Calculated properties

crystal & space group & system & method & remark & result & experiment \\
\hline
β-Ga2O3 & C2/m & C on O's site next to F on O's site & HSE06 & C_O–F_O(+5) may not be converged & metastable transition level (+5/+4) above Ev 1.97 eV; metastable transition level (+5/+4) below Ec 2.21 eV & - \\
Zr5Hg3 & P4/mmm, No. 123 & - & r2SCAN & - & plasma energy ħω_p 3.69 eV; r.m.s. Fermi speed 3.61 ×10⁵ m/s; figure of merit ρ0λ 14.3 ×10⁻¹⁶ Ω m²; lowest free-carrier plasma energy 2.52 eV; ħω_p (max) 4.15 eV; ρ × λ (best axis) 10.9 ×10⁻¹⁶ Ω m² & - \\
RbAg4Br7 & Immm, No. 71 & - & r²SCAN+rVV10 & - & intensity reflection coefficient at 450 nm 6 %; intensity reflection coefficient at 550 nm 0.0 %; intensity reflection coefficient at 633 nm 15 %; intensity reflection coefficient at 650 nm 20 % & - \\
Ga2AlSbSe3 & Cm & - & r²SCAN+rVV10 & - & incompressibility 49 GPa & - \\
HgReO4 & P21/c & - & r²SCAN+rVV10 & - & stiffness coefficient c46 -1.3 GPa & - \\
film of NiSb(10-10) (P63/mmc) on Cu(111) (Fm-3m), lattice match 3 & - & - & r²SCAN+rVV10 & - & ideal work of separation (W_sep) 1.81 J m-2; minimum interfacial distance 2.43 Å; contact potential Vc -0.148 eV & - \\
RhPdPt14 & Amm2, No. 38 & - & r2SCAN & - & density of states at the Fermi energy including spin-orbit interaction 1.58 per eV per atom & - \\
C15 TiCr2 & - & +0.5% uniaxial strain along [111] & HSE06 & - & min. optical phonon freq. at Γ (imag. as negative) 241.6 1/cm & - \\
ordered Sr0.5Ca1.5Li & P4mm, No. 99 & - & r2SCAN & - & DOS near EF (about ±0.2 eV) 0.955 states/eV per atom; ħω_p (directional average) 4.107 eV; Drude ħω_p (ab-plane component) 4.043 eV; Drude plasma frequency for light polarized along c 4.233 eV; ρ0λ averaged over transport directions 15.53 10⁻¹⁶ Ω m²; product of resistivity and electron mean free path in the ab plane 16.02 10⁻¹⁶ Ω m² & - \\
CaPtIn3 & Pnma, No. 62 & - & r2SCAN & - & resistivity × MFP, worst axis 59.9 ×10⁻¹⁶ Ω m² & - \\
Fr2PdBr6 & Fm-3m, No. 225 & - & PET-MAD-S 1.6+D3(BJ) (machine-learned potential) & - & heat of formation -1.36 eV atom⁻¹ & - \\
amorphous La0.2Al0.2O0.6 & - & cobalt-on-aluminum substitution, mean over sites & r2SCAN & the same calculation in HSE06 failed its lab check; a learned potential made the glass & donor level (+1/0) above Ev 0.69 eV; acceptor level (0/-1) above Ev 1.80 eV; double acceptor level (-1/-2) above Ev 3.57 eV & - \\
KGaMo2O8 & C2/c, No. 15 & - & HSE06 & - & calculated min. direct gap 5.48 eV; calculated SOC-corrected band gap 5.37 eV & - \\
WMoSSe3 & Pm & sheet, 2 layers & r²SCAN+D3(BJ) & - & cleavage energy Ecl 0.47 J m-2 & - \\
Y3NiAlS7 & P63, No. 173 & - & r2SCAN & - & cell volume per atom 20.4 Å³ per atom & - \\
C22H18N4O4 & P-1, No. 2 & - & r²SCAN+rVV10 & - & E(VB) − E(VB−1) 0.26 eV & - \\
ordered InSe0.75S0.25 & P2/m, No. 10 & two-dimensional crystal, 1 layer & LDA & doubtful & mh* (harmonic average over directions) 3.691 m_0 & - \\
Sr2Fe2OSe2F2 & I4/mmm, No. 139 & - & r2SCAN & - & per-axis rms displacement of Sr atoms from equilibrium at 298 K 0.093 Å; per-axis rms displacement of Fe atoms from equilibrium at 298 K 0.099 Å; per-axis rms displacement of O atoms from equilibrium at 298 K 0.110 Å; per-axis rms displacement of Se atoms from equilibrium at 298 K 0.089 Å; per-axis rms displacement of F atoms from equilibrium at 298 K 0.100 Å & - \\
Li4UO5 & I4/m & (110) surface, 4.7 Å film & HSE06 & - & mean nearest-neighbor separation 1.922 Å; slab thickness d between the centres of the outermost atoms 3.435 Å; minimum distance between any two atoms 1.848 Å & - \\
B2S3 & P1 & start: HSE06 & derived from G0W0 from HSE06 & - & ΔEg (G₀W₀ − HSE06) 1.80 eV & - \\
CsVSbI6 & P312, No. 149 & - & r²SCAN+U+rVV10 & - & absolute value of the spin moment μS at the V site (SOC included) 2.68 μ_B & - \\
ordered Sr0.8Ca0.2S & I4/mmm, No. 139 & at 300 K & r²SCAN+rVV10 & - & lattice contribution to the thermal conductivity 8.9 W/m·K; phonon thermal conductivity of the isotopically pure crystal 9.0 W/m·K; lattice thermal conductivity κL for 100 nm grains 5.0 W/m·K; phononic thermal diffusivity 6.0 mm²/s; CV per unit volume 1.48 MJ/(m³ K); heat-capacity-weighted mean anharmonic linewidth relative to frequency (%) 1.2 & - \\
K2Ce(PO4)2 & P21/c, No. 14 & - & r2SCAN & - & cell volume per atom 13.7 Å³ per atom & K2Ce(PO4)2 (I41/amd): volume 15.86 Å³/atom (diffraction) \\
ScZr4In5 & P4/mmm, No. 123 & - & r2SCAN & - & stiffness coefficient c11 157 GPa; stiffness coefficient c12 52.5 GPa; stiffness coefficient c13 71.7 GPa; stiffness coefficient c33 138 GPa; stiffness coefficient c44 78.1 GPa; stiffness coefficient c66 35.6 GPa & - \\
In2TaF8 & P-1 & - & r²SCAN+rVV10 & - & stiffness coefficient c45 0.1 GPa; stiffness coefficient c46 -0.7 GPa; stiffness coefficient c56 -0.9 GPa & - \\
Li4NpO5 & I4/m, No. 87 & - & r²SCAN+rVV10 & without scattering by spins & κ_lat along the a axis at 300 K from the phonon Boltzmann equation in r2SCAN 4.14 W/m·K; κL along b at 300 K (r2SCAN, phonon BTE) 4.14 W/m·K; lattice contribution to the c-axis thermal conductivity at 300 K from Boltzmann transport theory at the r2SCAN level 4.59 W/m·K; average lattice thermal conductivity κL at 300 K without isotope scattering (Boltzmann transport equation, r2SCAN) 4.31 W/m·K; r2SCAN Boltzmann-transport lattice thermal conductivity κl along the best-conducting direction at 300 K 4.59 W/m·K & - \\
CoZn13 on β-Ga2O3(-201) & - & - & r2SCAN & - & interfacial energy 1.05 J m-2 & - \\
Pd5Te7 & C2/m, No. 12 & - & r2SCAN & - & shortest Pd–Te bond length 2.65 Å & - \\
blue gold (AuIn2) & - & +5.4% shear strain between [001] and [110] & HISS & - & calculated bandgap energy 0.00 eV & unstrained AuIn2 (Fm-3m): band gap 0 eV (a metal, no gap) \\
Tl2S3 & Cmc21, No. 36 & - & r²SCAN+rVV10 shifted to the HSE06 gap & - & na(589 nm) 3.51; real part of the refractive index for E ∥ b at 589 nm 3.19; RI at 589 nm (along c) 3.20 & - \\
Cs6H4S & Cmcm, No. 63 & - & r²SCAN+rVV10 & - & Cs 5p orbital occupancy per atom 6.0; DOS-weighted average of E − E_VBM over occupied Cs 5p states -8.50 eV; H 1s orbital occupancy per atom 1.6; DOS-weighted average of E − E_VBM over occupied H 1s states -0.78 eV; S 3p orbital occupancy per atom 5.4; DOS-weighted average of E − E_VBM over occupied S 3p states -0.25 eV & - \\
LiEuLuSe3 & C2/m, No. 12 & - & r2SCAN & - & Vzz(Li) -0.11 ×10²¹ V/m²; asymmetry parameter of the electric field gradient at Li 0.56; unsigned quadrupole coupling constant (QCC) of Li 0.103 MHz; highest nuclear quadrupole resonance frequency of lithium 0.054 MHz; Vzz(Eu) 5.86 ×10²¹ V/m²; asymmetry parameter of the electric field gradient at Eu 0.11 & - \\